[r2SCAN + spin-orbit coupling] IrSiS (space group P2_1): valence-band spin splitting Δ_v = 56 meV, energy separation of the spin-split conduction bands = 46 meV, conduction-band spin-splitting coefficient α = 0.35 eV Å
[DFT-r2SCAN] Nb5Te4 (space group I4/m), +1.12% shear strain between [001] and [100]: D(E) averaged from about 0.2 eV below to about 0.2 eV above E_F = 0.572 states/eV per atom, strain energy per atom = 0.545 meV atom⁻¹, σ_shear = 0.702 GPa
[r2SCAN+U and HSE06] SrCo(AsO4)(OH) (space group P2_12_12_1) (remark: signs depend on the cell's orientation): piezoelectric strain coefficient d14 = -1.8 pC/N, piezoelectric strain coefficient d25 = -0.2 pC/N, piezoelectric strain coefficient d36 = -2.5 pC/N
[DFT-r2SCAN] Zn2TeS (space group I-42d): shear modulus G = 30 GPa, Young's modulus = 78 GPa
[DFT-r2SCAN] BaZn2(PO4)2 (space group P2_1/c): electron effective mass at 11° from [10−1] = 0.49 m_0, effective electron mass in the b direction = 0.50 m_0, electron effective mass at 15° from [101] = 0.52 m_0
[r2SCAN + spin-orbit coupling] C28H26Si2 (space group P-1): valence-band spin splitting Δ_v = 0.00 meV, spin-splitting coefficient α_VB = 0.00 eV Å, energy separation of the spin-split conduction bands = 0.00 meV, conduction-band spin-splitting coefficient α = 0.00 eV Å
[r2SCAN+rVV10] Al4Sb3As (310) surface (space group P-43m): γ_surf = 0.91 J/m2
[r2SCAN with HSE06 band edges] Ca4NiO6 (space group R-3c), point defect Y_Ca, Wyckoff 18e, x = 0.37, y = 0, z = 0.25, equilibrated with the competing phases the compound would decompose into (remark: further charges may be stable): E_form (E_F at midgap) = -0.01 eV
[r2SCAN+rVV10] LaPtTe (space group C2/m): imaginary part of the interband dielectric function at 3 eV = 14, imaginary part of the interband dielectric function at 5 eV = 9.5
[PBEsol+DMFT] Ti2ZnGe (space group I4/mmm): maximum dynamically screened moment of a d shell in the paramagnetic state = 0.269 Bohr magnetons, maximum short-time (τ = 0) d-shell moment = 1.675 Bohr magnetons, effective mass enhancement = 1.285
[DFT-r2SCAN] Hg5Se4Te (space group R3m), uniaxial strain ε = -2.4% along [0001]: volume per atom = 30.4 Å³ per atom
[DFT-r2SCAN] Ca4PdO6 (space group R-3c), for T = 600 K: median phonon mean free path for heat conduction = 5.8 nm, median v_g of heat-carrying phonons = 3.4 km s⁻¹, median lifetime of the phonons responsible for heat conduction = 1.5 ps
[r2SCAN+rVV10 shifted to the HSE06 gap] Rb2CeAg2Te4 (space group C2/m): theoretical absorption onset relative to the band gap = 0.34 eV, energy at which direct absorption first reaches 10 per micrometre = 1.60 eV, α at 589 nm (direct transitions only) = 27 per μm, ideal solar conversion efficiency of a 0.5 micron thick PV cell without phonon-assisted absorption = 16.1 %
[r2SCAN+U] LiFePO4 (space group Cmcm): net magnetization = 0.00 μB/atom [expt.: LiFePO4 (orthorhombic olivine, Pnma): saturation moment per atom 0.6286 μB (single crystal, in a saturating field, 5 K, pulsed-field magnetization)]
[DFT-HSE06] SrNi2As2O8 (space group R-3), point defect N_O (4-fold site), site fraction 1/32: theoretical largest gap near E_F = 2.952 eV, theoretical HOMO-LUMO gap = 2.952 eV, net spin magnetic moment per cell = 17 Bohr magnetons, maximum local spin moment = 1.753 Bohr magnetons
[r2SCAN+rVV10 shifted to the HSE06 gap] CaIn2As2 (space group R-3m): ordinary refractive index at 589 nm = 3.92, index of refraction for c-polarized light (589 nm) = 4.22
[DFT-PBEsol] MnPt5 (space group Cmmm), -2% biaxial strain in the (010) plane: net magnetization = 0.75 μB/atom
[DFT-r2SCAN] Au4InGaBi2 (space group P2/m): volume-normalized absorption cross section of a small nanosphere in water (400–700 nm) = 10 μm²/μm³, volume-normalized absorption cross section of a small nanosphere in water (700–1350 nm) = 1.6 μm²/μm³
[DFT-r2SCAN] orthorhombic perovskite HoGaO3 (001) surface: γ_surf = 1.60 J/m2
[DFT-r2SCAN] Ho2In (space group P63/mmc): Bader volume averaged over Ho sites = 21.5 Å^3, Bader volume averaged over In sites = 39.3 Å^3
[DFT-r2SCAN] TiO(SO4)·H2O (010) surface (space group P2_12_12_1), O termination above Ti, O, O, O, OSH2, O, O, OSH2, O, O, O, Ti, O, O, Ti, O, O, O and OSH2: O surface-atom displacement along the outward normal, referenced to the slab center = -0.05 Å
[r2SCAN+U+rVV10 shifted to the HSE06 gap] Na2Ni(C5O5)2·6H2O (space group P-1): refractive index extrapolated to infinite wavelength = 1.90, ε_∞ = 3.61, index of refraction at 589 nm = 2.16, long-wavelength Δn = 0.639, birefringence at 589 nm = 0.978, energy at which direct absorption first reaches 1 per micrometre = 2.72 eV
[DFT-r2SCAN] La10Ge3Te3 (space group P-62m): net spin moment with SOC = 3.08 μB per formula unit
[r2SCAN+rVV10] amorphous In63Ga29Sn8 oxide (remark: a learned potential made the glass): specific heat capacity in the harmonic approximation at 500 K = 0.452 J/(g K), specific heat capacity in the harmonic approximation at 600 K = 0.465 J/(g K)